## FeS (space group R-3m, no. 166)
r²SCAN+rVV10 results
volume: 14.9 Å³/atom
expt.: FeS (P-62c): volume 15.10 Å³/atom (diffraction)

## C7H5NO5 (space group P-1, no. 2), under biaxial strain of +1.5% in the (001) plane
r²SCAN+D3(BJ) results
volume: 9.7 Å³/atom
expt.: unstrained C7H5NO5 (P-1): volume 10.21 Å³/atom (298 K, diffraction)